Simulation summary

With r2SCAN meta-GGA, we obtain for SrPd5Sb2 (Immm) a volume of 20 Å³ per atom.
With r2SCAN meta-GGA, we obtain for AlNbO4 (P2/c) a volume of 10 Å³ per atom.
Calculations on MgMnCu4Al2 (P4/mmm) with r2SCAN meta-GGA yield a volume of 13 Å³ per atom.
Experimentally, unstrained Ag6Ge2O7 (P21) has a volume of 14.50 Å³/atom (diffraction). With HSE06 hybrid DFT, we obtain for Ag6Ge2O7 (P21) (-1% uniaxial strain along [001]) a volume of 15 Å³ per atom.
With HISS, we obtain for BaNbNO2 (P4mm) a volume of 14 Å³ per atom.
With r2SCAN meta-GGA, we obtain for ScGa2AlO6 (C2/c) a volume of 11 Å³ per atom.
Calculations on HfZr2B2 (C2/m) with optB88-vdW yield a volume of 17 Å³ per atom.
Calculations on RbCo2ScBr8 (C2/m) with r2SCAN+U+rVV10 yield a volume of 32 Å³ per atom.
Calculations on Cs4CuCdSnAs (P2_1/m) with r2SCAN meta-GGA yield a volume of 41 Å³ per atom.
With r2SCAN meta-GGA, we obtain for In2Ge2S7 (Fd-3m) a volume of 21 Å³ per atom.
Calculations on NaAlSnTe4 (I-4) with DFT-LDA yield a volume of 34 Å³ per atom.
With GGA-PBEsol, we obtain for V3Cr2W7 (Immm) a volume of 14 Å³ per atom.
Calculations on Cu4As6N12O (I-43m) (at 6 GPa) with PET-OMat-S (machine-learned potential) yield a volume of 13 Å³ per atom.
With r2SCAN meta-GGA, we obtain for SmInTe2 (R-3m) a volume of 34 Å³ per atom.
Calculations on Ta7Ir6 (R-3m) with r2SCAN meta-GGA yield a volume of 16 Å³ per atom.
With MACE-MPA-0 (machine-learned potential), we obtain for Nb3Zn2In (P4/mmm) a volume of 17 Å³ per atom.